{"formula": "NbAuF6", "sg": "Fm-3m, no. 225", "xc": "SCAN+rVV10", "mean atomic volume [Å^3/atom]": 20.6}
{"formula": "V3BC2", "sg": "Cmcm, no. 63", "case": "ISPIN = 1", "xc": "r2SCAN", "mean atomic volume [Å^3/atom]": 9.3}
{"formula": "Rh6Zr5Hf", "sg": "C2/m, no. 12", "xc": "r2SCAN", "mean atomic volume [Å^3/atom]": 18.0}
{"formula": "GaCsSb2", "sg": "C2/c, no. 15", "xc": "r2SCAN+rVV10", "mean atomic volume [Å^3/atom]": 35.0}
{"formula": "V3Mo2Pd", "sg": "P4/mmm", "xc": "r2SCAN", "mean atomic volume [Å^3/atom]": 14.4}
{"formula": "NbS4", "sg": "C2/c", "xc": "r2SCAN+rVV10", "mean atomic volume [Å^3/atom]": 22.5}
{"formula": "Ta3AgO8", "sg": "P21/c, no. 14", "xc": "r2SCAN", "mean atomic volume [Å^3/atom]": 12.5}
{"formula": "Sn2Ca", "sg": "P-3m1, no. 164", "xc": "PET-MAD-S 1.6 (machine-learned potential)", "mean atomic volume [Å^3/atom]": 30.0}
{"formula": "Rh3Mo2VTi2C4", "sg": "P63/mmc, no. 194", "xc": "r2SCAN", "mean atomic volume [Å^3/atom]": 11.4}
{"formula": "Hf2SnSe4Te2", "sg": "P3m1", "xc": "r2SCAN+rVV10", "mean atomic volume [Å^3/atom]": 27.6}
{"formula": "AsSb2S4", "sg": "R-3m, no. 166", "xc": "r2SCAN+rVV10", "mean atomic volume [Å^3/atom]": 22.7}
{"formula": "FeO", "sg": "C2/c, no. 15", "xc": "r2SCAN+U", "mean atomic volume [Å^3/atom]": 10.3, "lab value": "FeO (R-3m): volume = 10.04 Å³/atom (12 K, diffraction)"}